DFT results

Formula & Symmetry & Case & experiment & Theory & Remark & Result \\
\hline
rhombohedral Al$_4$Ir$_2$RhLa & R$\bar{3}$m, #166 & - & - & DFT (r2SCAN) & - & computed E$_{gap}$ 0.00 eV \\
monoclinic ZnBa$_2$O$_3$ & C2/c, #15 & - & - & DFT (r2SCAN) & without LO-TO splitting & highest Γ-point phonon frequency 607 1/cm \\
tetragonal Bi$_2$Y$_2$Ba$_2$S & I4/mmm, #139 & (100) face, 12.9 Å film & - & DFT (PBEsol) & - & γ$_{surf}$ 0.63 J/m² \\
rhombohedral YLaS$_2$ & R$\bar{3}$m, #166 & (11$\bar{2}$0) face, 5.9 Å film & - & DFT (r2SCAN) & - & D(E) averaged from about 0.2 eV below to about 0.2 eV above E$_F$ 0.559 states/eV per atom \\
monoclinic Cu$_3$Ni$_2$Y$_2$ & C2/m, #12 & - & - & DFT (r2SCAN) & - & worst-axis resistivity scaling figure of merit ρ$_0$ × λ 28.9 ×10⁻¹⁶ Ω m² \\
monoclinic PbBaO$_2$ & C2/c, #15 & - & - & hybrid DFT (HSE06) & - & computed E$_{gap}$ 2.65 eV \\
triclinic Na$_4$SeO$_5$ & P$\bar{1}$, #2 & - & - & DFT (r2SCAN) & - & energy separation between the two highest valence bands 0.00 eV \\
rhombohedral Al$_6$Ga$_{12}$V & R$\bar{3}$, #148 & - & - & DFT (r2SCAN) & - & free-carrier plasma energy without interband screening 4.33 eV; lowest-energy plasmon 14.59 eV; −ε$_1$/ε$_2$ at 633 nm 0.39; solar energy absorption of an opaque layer 27 %; visible light transmission (VLT) through a 10 nm film 8 %; width of the hyperbolic region 0.00 eV \\
ScMn6GaGe5 & P-6m2 & - & - & DFT (r2SCAN) & - & shear modulus of elasticity 92.2 GPa; modulus of elasticity in tension 224 GPa; ν 0.21; calculated density 7.21 g/cm^3; incompressibility K 131 GPa; universal elastic anisotropy index 0.04 \\
rhombohedral COSe & R3m, #160 & - & - & DFT-LDA & - & lowest zone-center optical phonon frequency (negative if imaginary) 94.12 1/cm \\
rhombohedral Pt$_2$IrNi$_2$ & R$\bar{3}$m, #166 & - & - & r²SCAN with spin–orbit coupling & - & magnetocrystalline anisotropy energy per unit volume 6.40 MJ/m³; anisotropy energy E$_{ani}$ 0.90 meV per magnetic atom; magnetocrystalline anisotropy field μ₀H_A 30 T; hardness parameter κ 5.30; theoretical maximum energy product 57 kJ/m³; magnetization due to electron spin 0.54 T \\
hexagonal Ga$_3$RuCa$_2$ & P6$_3$/mmc, #194 & (10$\bar{1}$0) face, 4.7 Å film & - & MS-B86bl & - & work function φ 2.43 eV \\
orthorhombic SrKPO$_4$ & Pnma, #62 & - & bulk modulus = 60 GPa (orthorhombic, high-pressure powder XRD) & DFT (r2SCAN) & - & bulk elastic modulus 70 GPa \\
Al$_2$GaAuLa & - & film with its surfaces parallel to the (100) planes, about 9 Å thick ({100} on the underlying tetragonal axes), with In for the outermost Al & - & HSE12s & - & work function φ 4.09 eV \\
monoclinic ZnHgSe$_2$ & Cm, #8 & - & - & r²SCAN with spin–orbit coupling & The undoped crystal's own electrons and holes change the coefficient by 10 μV/K or more up to 10¹⁸ per cm³ at 600 K and up to 10¹⁹ at 900 K, and the second set's often at heavier doping and lower temperature too. Those values, of which some even have their sign reversed, hang on the gap, and on giving electrons and holes the same relaxation time. r2SCAN usually makes a gap too narrow. HSE06 gives these bands a gap of 0.84 eV & intrinsic S at T = 300 K (DOS scattering model) -536 uV/K; intrinsic S at T = 600 K (DOS scattering model) -253 uV/K; intrinsic S at T = 900 K (DOS scattering model) -163 uV/K \\
tetragonal CuSr$_2$O$_2$Cl$_2$ & I4/mmm, #139 & S atom occupying a Cl lattice site, 1 in 10 & - & hybrid DFT (HSE06) & - & energy of substitution 2.58 eV \\
cubic Pt$_2$Y$_2$O$_7$ & Fd$\bar{3}$m, #227 & - & - & DFT (r2SCAN) & - & bulk elastic modulus 212 GPa \\
PaInPb2 & P4/mmm & - & - & DFT (r2SCAN) & - & cell volume per atom 26.8 Å3/atom \\
tetragonal TcCaN$_2$ & I$\bar{4}$2d, #122 & - & - & DFT (r2SCAN) & - & maximum local magnetic moment 0.29 μB; saturation magnetic polarisation J$_s$ 0.00 T; magnitude of the spin polarization at the Fermi level 0.00 %; energy gain of the FM state over the most stable alternative spin configuration -5 meV per magnetic atom \\
monoclinic C$_{20}$H$_{18}$OS & P2$_1$, #4 & - & - & r²SCAN+rVV10 & - & distance to the convex hull 160 meV per atom; E$_{coh}$ 5.10 eV per atom; calculated density 1.39 g/cm^3 \\
tetragonal In$_6$AgLa & P4/mmm, #123 & - & - & DFT (r2SCAN) & - & optical reflectivity R at 450 nm 67 %; optical reflectivity R at 550 nm 64 %; optical reflectivity R at 633 nm 63 %; optical reflectivity R at 650 nm 63 % \\
monoclinic Al$_9$Ni$_2$ & P2$_1$/c, #14 & neutral Al-on-Ni antisite, 44-atom cell & - & DFT-LDA & - & D(E) averaged from about 0.4 eV below to about 0.4 eV above E$_F$ 0.343 states/eV per atom \\
Ba2N2S & C2/c & - & - & r²SCAN+rVV10 & - & computed E$_g$ (direct) 0.71 eV \\
cubic AuAg$_7$ & Fm$\bar{3}$m, #225 & - & - & DFT (r2SCAN) & - & ε″ (interband, 0.5 eV) 27; ε″ (interband, 0.75 eV) 6.4; ε″ (interband, 1 eV) 2.7; ε″ (interband, 1.25 eV) 1.4; ε″ (interband, 1.5 eV) 0.79; ε″ (interband, 2 eV) 0.34 \\